Simulation summary

[r2SCAN meta-GGA] double perovskite Ca2FeMoO6: calculated VBM–CBM gap = 0.0 eV
[DFT (PBEsol)] tetragonal LaOsSi3 [I4mm, no. 107], biaxially strained by -2% in the (001) plane: calculated VBM–CBM gap = 0.0 eV
[r2SCAN+rVV10] monoclinic Ba6IrS2Br3 [C2/m, no. 12]: calculated VBM–CBM gap = 0.0 eV
[r2SCAN meta-GGA] Pb7TeO13 [R3m]: calculated VBM–CBM gap = 1.5 eV
[r2SCAN meta-GGA] Cr5Ge [C2/c]: calculated VBM–CBM gap = 0.0 eV
[DFT-LDA] orthorhombic ScV3O4Cl4 [Fmm2, no. 42]: calculated VBM–CBM gap = 0.0 eV
[r2SCAN+rVV10] monoclinic HoBiBr6 [C2, no. 5] (remark: 4f levels left out): calculated VBM–CBM gap = 3.9 eV
[HSE06 hybrid DFT] hexagonal SnTe (stannous telluride) [P63/mmc, no. 194]: calculated VBM–CBM gap = 0.0 eV [lab value: SnTe (Fm-3m): band gap 0.18 eV]
[an optimally tuned hybrid with spin-orbit coupling] orthorhombic Ag2GeS3 [Cmc21, no. 36], r²SCAN-relaxed geometry: calculated VBM–CBM gap = 1.9 eV [lab value: band gap 1.98 eV (optical absorption edge)]
[HSE12s] tetragonal AgCuHgSnTe4 [I-4, no. 82], external pressure of 6 GPa: calculated VBM–CBM gap = 0.5 eV
[r2SCAN meta-GGA] hexagonal InAlO3 [P63/mmc, no. 194]: calculated VBM–CBM gap = 2.6 eV
[HSE06 hybrid DFT] triclinic TlHg2AlBr4 [P1, no. 1]: calculated VBM–CBM gap = 2.6 eV
[LAK] ZnZr [P-3m1]: calculated VBM–CBM gap = 0.0 eV
[HSE06 hybrid DFT] orthorhombic NaLi2AsO4 [Pmn21, no. 31]: calculated VBM–CBM gap = 6.2 eV
[r2SCAN meta-GGA] monoclinic Ba2VO4 [P21/c, no. 14]: calculated VBM–CBM gap = 0.6 eV
[HSE06 hybrid DFT] YZrO2N [Pna21]: calculated VBM–CBM gap = 4.2 eV